DFT results

DFT (r2SCAN) run on Y3Ir2In4 in P-6 finished: ⟨ε2^inter⟩ (800–2500 nm) = 29
DFT (r2SCAN) run on CrSn2 in Fddd, No. 70 finished: N(EF) = 0.52 per eV per atom
DFT (r2SCAN) run on Sr2CuWO6 (strontium copper tungstate) in I4/m, No. 87, at 300 K finished: frequency ω at which the normalized cumulative κL reaches 50% = 66 cm-1, frequency ω at which the normalized cumulative κL reaches 90% = 332 cm-1
DD-RSH-CAM run on B-tantalum(V) oxide, Al at an interstitial site finished: free-to-bound emission linewidth at 300 K (hole capture in charge state +2) = 0.73 eV
r2SCAN+rVV10 run on Ca (111)/O-terminated PdCoO2 (0001) stack finished: equilibrium interface separation deq = 1.49 Å
DFT (r2SCAN) run on melt-quenched amorphous Si0.7Al0.16La0.14O0.92N0.62 (remark: a learned potential made the glass) finished: ΔE_form = -2.255 eV/atom
r2SCAN+U shifted to the HSE06 gap run on RaCoF6 in C2/m, No. 12 finished: 589 nm refractive index along an indicatrix axis inclined at 34° to a = 1.72, refractive index n along [010] at λ = 589 nm = 1.74, refractive index at 589 nm at 47° to the c axis = 1.75
optB86b-vdW run on CaYAu2Li2 in Cm, No. 8 finished: DOS near EF (about ±0.4 eV) = 0.611 states/eV per atom
r2SCAN+U run on Mn2InPaO6 in R3, No. 146 finished: NV (300 K) = 3.7e+20 cm^-3, splitting between the top valence band and the next same-spin band = 0.08 eV, depth of the opposite-spin valence-band top below the VBM = 0.10 eV
DFT (r2SCAN) run on BaCrS3 in Cm, No. 8 finished: Ba 5d PDOS at EF (states/eV/Ba atom) = 0.11, Cr 3d PDOS at EF (states/eV/Cr atom) = 0.84, S 3p PDOS at EF (states/eV/S atom) = 0.70
DFT (r2SCAN) run on MnSn2 (manganese distannide) in I4/mcm, No. 140 finished: average on-site force constant of Mn = 92 N/m, average on-site force constant of Sn = 68 N/m
DFT (r2SCAN) run on zincblende beryllium selenide in F-43m, No. 216 finished: ε∞ = 5.57, phonon contribution to the static permittivity = 1.90, RI = 2.36, birefringence Δn = 0.000, reflectance R (hν < Eg) = 0.164, high-frequency polarizability α∞ = 4.96 Å³ per formula unit [experiment: electronic permittivity = 6.1]